How well do first-principles methods describe antifluorite Mg2Ge?

Entropy at 300 K: calculated: DFT-PBEsol 88.86 J/(K mol Mg2Ge); DFT (LDA) 87.3 J/(K mol Mg2Ge); PET-OMAD-S (machine-learned potential) 91.74 J/(K mol Mg2Ge); DFT (r2SCAN) 86.07 J/(K mol Mg2Ge); DFT-PBE 90.84 J/(K mol Mg2Ge) | expt.: 20.67 cal/(mol K) (standard entropy, 298 K); 86.7 J/(mol K) (standard entropy, 298 K)
Debye temperature: calculated: r2SCAN, from the elastic constants 469 K; DFT-PBE 435.3 K; vdW-DF-cx 445 K; CHGNet 0.3.0 (machine-learned potential) 270.1 K; hybrid DFT (HSE06) 461 K; RPBE 429 K; LAK 475 K; DFT (LDA) 454 K; r2SCAN0 481 K; vdW-DF2 417 K; DFT-PBEsol 439.3 K; PBE0 463 K; BLYP 428 K; HSE06+D3 483 K | expt.: 488 K; 492 K (from elastic constants measured by sound velocities at 80-300 K); 363 K
Lattice constant a: calculated: PBE0 6.377 Å; OFR2 6.314 Å; vdW-DF-cx 6.38 Å; r2SCAN+rVV10 6.352 Å; r2SCAN-L 6.331 Å; DFT (LDA) 6.285 Å; hybrid DFT (HSE06) 6.379 Å; LAK 6.384 Å; DFT-PBE 6.42 Å; rev-vdW-DF2 6.382 Å; DFT (r2SCAN) 6.355 Å; DFT-PBEsol 6.361 Å; PBE+D3 6.324 Å; optB86b-vdW 6.376 Å | expt.: 6.385 Å; 6.38 Å (300 K); 6.39 Å; 6.36 Å (CaF2 type, X-ray powder diffraction)
Thermal expansion at 300 K: calculated: DFT-PBEsol 15.38 10⁻⁶/K; DFT (r2SCAN) 14.3 10⁻⁶/K; DFT-PBE 16.24 10⁻⁶/K; PET-OMAD-S (machine-learned potential) 20.56 10⁻⁶/K; DFT (LDA) 15.02 10⁻⁶/K | expt.: 15 10⁻⁶/K (300 K, quoted from Chung et al.); 14.6 10⁻⁶/K (300 K, X-ray)
Bulk modulus: calculated: LAK 54.7 GPa; rVV10 48.7 GPa; DFT (LDA) 56.43 GPa; PET-OMat-S (machine-learned potential) 50.96 GPa; PBE0 55.1 GPa; MS2 55.06 GPa; r2SCAN0 58.1 GPa; DFT-PBE 50.17 GPa; DFT-PBEsol 52.96 GPa; hybrid DFT (HSE06) 54.5 GPa; DFT (r2SCAN) 56.19 GPa; PBE+D3 52.59 GPa; OFR2 55.6 GPa; r2SCAN+D3 58.2 GPa | expt.: 54.6 GPa (single crystal, from measured single-crystal elastic constants)